Fe5Ni5Ir2 intermetallic (space group C2/m, monoclinic) was studied in r²SCAN, where its energy above hull equals 85 meV/atom, its cohesive energy equals 5.14 eV/atom, its states at Fermi level equals 0.67 per eV per atom, its unenhanced Sommerfeld coefficient equals 19.0 mJ/(mol K²), its density equals 11.1 g/cm³ and its formation energy with spin-orbit coupling equals -0.070 eV/atom.

U6Fe16Si7 (uranium iron silicide) (space group Fm-3m, cubic) was studied in r²SCAN, where its energy above hull equals 61 meV/atom, its cohesive energy equals 5.04 eV/atom, its states at Fermi level equals 0.90 per eV per atom, its unenhanced Sommerfeld coefficient equals 61.5 mJ/(mol K²), its density equals 9.93 g/cm³ and its formation energy with spin-orbit coupling equals -0.238 eV/atom.

Within r²SCAN, LaZnPO (space group R-3m) is found to have an isochoric heat capacity (50 K) of 21.6 J/(mol K), an isochoric heat capacity (100 K) of 50.8 J/(mol K), an isochoric heat capacity (200 K) of 79.6 J/(mol K), an isochoric heat capacity (298 K) of 89.2 J/(mol K), an isochoric heat capacity (600 K) of 96.8 J/(mol K) and an isochoric heat capacity (1000 K) of 98.8 J/(mol K).

Ru2CoNiAl4 intermetallic (space group P4mm, tetragonal) was studied in PBEsol+DMFT, where its electronic heat capacity coefficient γ equals 10.688 mJ/(mol K²).

YNiO3 (yttrium nickel oxide) (space group R-3c, rhombohedral) was studied in PBEsol+DMFT, where its electronic heat capacity coefficient γ equals 12.435 mJ/(mol K²).

Within PBEsol+DMFT, PtNiAl2 intermetallic (space group P4/mmm, tetragonal) is found to have an electronic heat capacity coefficient γ of 3.752 mJ/(mol K²).

Within PBEsol+DMFT, TaVSSe3 (space group P3m1) (on the lattice of TaSnSSe3) is found to have an electronic heat capacity coefficient γ of 29.982 mJ/(mol K²).

Within PBEsol+DMFT, TiV2Ta3Ge3 (titanium vanadium tantalum germanide) (space group Amm2, orthorhombic) ([001]–[100] shear strain: +4.5%) is found to have an electronic heat capacity coefficient γ of 40.095 mJ/(mol K²).

Within r2SCAN, harmonic, at constant volume, Sc3InN2 (space group P63/mmc) (element: In, at: M) is found to have a harmonic heat capacity at 298 K by r2SCAN of 123.0 J/(mol K).

Within r²SCAN, RbBe2(BO3)F2 (space group R-3c, rhombohedral) is found to have a vibrational entropy (50 K) of 18.9 J/(mol K), a vibrational entropy (100 K) of 51.3 J/(mol K), a vibrational entropy (200 K) of 108.9 J/(mol K), a vibrational entropy (298 K) of 158.4 J/(mol K), a vibrational entropy (600 K) of 274.5 J/(mol K) and a vibrational entropy (1000 K) of 377.1 J/(mol K).

Within r²SCAN, HfTi2V (space group P4/mmm) is found to have an energy above hull of 43 meV/atom, a cohesive energy of 5.07 eV/atom, a states at Fermi level of 1.10 per eV per atom, an unenhanced Sommerfeld coefficient of 10.36 mJ/(mol K²), a density of 7.50 g/cm³ and a formation energy with spin-orbit coupling of 0.021 eV/atom.

MgAgAl intermetallic (space group Pnma, orthorhombic) was studied in r²SCAN, where its energy above hull equals 27 meV/atom, its cohesive energy equals 2.85 eV/atom, its states at Fermi level equals 0.28 per eV per atom, its unenhanced Sommerfeld coefficient equals 2.01 mJ/(mol K²) and its density equals 4.83 g/cm³.

The (110) face of GdPd2In intermetallic (space group Fm-3m, cubic) (7.1-Å-thick slab) was studied in PBEsol+DMFT, where its electronic heat capacity coefficient γ equals 5.264 mJ/(mol K²).

Within PBEsol+DMFT, MoPt2Al4 intermetallic (space group R-3m, rhombohedral) (lattice fixed to that of CrPt2Al4) is found to have an electronic heat capacity coefficient γ of 13.062 mJ/(mol K²).

Within r²SCAN, PbReO4Cl (space group Pmn21) is found to have a vibrational entropy (50 K) of 42.0 J/(mol K), a vibrational entropy (100 K) of 92.4 J/(mol K), a vibrational entropy (200 K) of 166.6 J/(mol K), a vibrational entropy (298 K) of 218.4 J/(mol K), a vibrational entropy (600 K) of 324.1 J/(mol K) and a vibrational entropy (1000 K) of 408.8 J/(mol K).

Within PET-OMAD, anharmonic (SCPH), at 300 K, on a structure that the potential relaxed and DFT didn't, CuAu2AsO4 (space group P1, triclinic) (temperature: 300) is found to have a volume at 300 K by SCPH in a learned potential of 14.67 Å³ per atom and a vibrational entropy at 300 K by SCPH in a learned potential of 240.0 J/(mol K).

Within r2SCAN, quasi-harmonic to first order, at constant pressure, with the electrons' part, if any, Y2Mo2C3 (yttrium molybdenum carbide) (space group C2/m, monoclinic) is found to have a heat capacity at constant pressure at 300 K by r2SCAN of 140.0 J/(mol K).

Within r2SCAN+U, BiFePtO6 (bismuth iron platinum oxide) (space group P-31c, trigonal) is found to have an energy above hull of 74 meV/atom, a states at Fermi level of 0.07 per eV per atom, an unenhanced Sommerfeld coefficient of 1.53 mJ/(mol K²), a density of 8.75 g/cm³ and a formation energy with spin-orbit coupling of -1.043 eV/atom.

CoAg intermetallic (space group P4/nmm, tetragonal) (lattice fixed to that of CoPt) was studied in PBEsol+DMFT, where its electronic heat capacity coefficient γ equals 34.78 mJ/(mol K²).

Within r²SCAN, WRuB (tungsten ruthenium boride) (space group C2/m, monoclinic) is found to have an energy above hull of 32 meV/atom, a cohesive energy of 7.06 eV/atom, a states at Fermi level of 0.48 per eV per atom, an unenhanced Sommerfeld coefficient of 3.42 mJ/(mol K²), a density of 14.16 g/cm³ and a formation energy with spin-orbit coupling of -0.236 eV/atom.

Within r2SCAN+rVV10, CaBi2Cu2O4Te2 (space group I4/mmm) is found to have an energy above hull of 62 meV/atom, a cohesive energy of 4.13 eV/atom, a states at Fermi level of 0.29 per eV per atom, an unenhanced Sommerfeld coefficient of 7.6 mJ/(mol K²), a density of 7.25 g/cm³ and a formation energy with spin-orbit coupling of -1.157 eV/atom.

orthorhombic YAlO3 was studied in r²SCAN, where its isochoric heat capacity (50 K) equals 7.5 J/(mol K), its isochoric heat capacity (100 K) equals 27.0 J/(mol K), its isochoric heat capacity (200 K) equals 66.5 J/(mol K), its isochoric heat capacity (298 K) equals 90.0 J/(mol K), its isochoric heat capacity (600 K) equals 114.0 J/(mol K) and its isochoric heat capacity (1000 K) equals 120.5 J/(mol K). Experiment gives it a heat capacity of 91.3 J/(mol K) (298 K, quoted from Aggarwal et al.).

Pt5CdAs (platinum cadmium arsenide) (space group P4/mmm, tetragonal) was studied in r²SCAN, where its energy above hull equals 0.0 meV/atom, its cohesive energy equals 4.92 eV/atom, its states at Fermi level equals 0.41 per eV per atom, its unenhanced Sommerfeld coefficient equals 6.72 mJ/(mol K²), its density equals 16.86 g/cm³ and its formation energy with spin-orbit coupling equals -0.257 eV/atom.

Ba6RhSe2Br3 (space group C2/m, monoclinic) was studied in r2SCAN+rVV10, where its energy above hull equals 18 meV/atom, its cohesive energy equals 4.23 eV/atom, its states at Fermi level equals 0.63 per eV per atom, its unenhanced Sommerfeld coefficient equals 17.9 mJ/(mol K²) and its density equals 5.07 g/cm³.

Within r²SCAN, CoSn8 intermetallic (space group P-62m, hexagonal) is found to have an energy above hull of 177 meV/atom, a cohesive energy of 3.25 eV/atom, a states at Fermi level of 0.53 per eV per atom, an unenhanced Sommerfeld coefficient of 11.25 mJ/(mol K²), a density of 7.38 g/cm³ and a formation energy with spin-orbit coupling of 0.182 eV/atom.

CrMo2S4 (chromium molybdenum sulfide) (space group C2/c, monoclinic) was studied in r²SCAN, where its energy above hull equals 16 meV/atom, its cohesive energy equals 4.68 eV/atom, its states at Fermi level equals 0.19 per eV per atom, its unenhanced Sommerfeld coefficient equals 3.08 mJ/(mol K²) and its density equals 5.30 g/cm³.

La3SbTe2 (space group P-3m1) was studied in r2SCAN+rVV10, where its energy above hull equals 7 meV/atom, its cohesive energy equals 5.18 eV/atom, its states at Fermi level equals 0.52 per eV per atom, its unenhanced Sommerfeld coefficient equals 7.38 mJ/(mol K²), its density equals 6.44 g/cm³ and its formation energy with spin-orbit coupling equals -1.759 eV/atom.

HfZrTiPtAu2Al3 (space group Pm, monoclinic) was studied in PBEsol+DMFT, where its electronic heat capacity coefficient γ equals 8.874 mJ/(mol K²).

Within r2SCAN+U, GeVO4 (space group I-4, tetragonal) is found to have an isochoric heat capacity (50 K) of 22.8 J/(mol K), an isochoric heat capacity (100 K) of 48.6 J/(mol K), an isochoric heat capacity (200 K) of 84.6 J/(mol K), an isochoric heat capacity (298 K) of 106.8 J/(mol K), an isochoric heat capacity (600 K) of 134.4 J/(mol K) and an isochoric heat capacity (1000 K) of 143.4 J/(mol K).

Within r2SCAN+rVV10, Rb3Ag2HgCl9 (space group P-3m1) is found to have an energy above hull of 20 meV/atom, a cohesive energy of 2.81 eV/atom, a states at Fermi level of 0.21 per eV per atom, an unenhanced Sommerfeld coefficient of 7.5 mJ/(mol K²), a density of 4.11 g/cm³ and a formation energy with spin-orbit coupling of -1.382 eV/atom.

Within PBEsol+DMFT, Mg2RhCoSb2 (magnesium rhodium cobalt antimonide) (space group Ibam, orthorhombic) is found to have an electronic heat capacity coefficient γ of 19.710 mJ/(mol K²).

BaMg6 intermetallic (space group Pnma, orthorhombic) was studied in r²SCAN, where its energy above hull equals 28 meV/atom, its cohesive energy equals 1.80 eV/atom, its states at Fermi level equals 0.45 per eV per atom, its unenhanced Sommerfeld coefficient equals 7.35 mJ/(mol K²) and its density equals 2.42 g/cm³.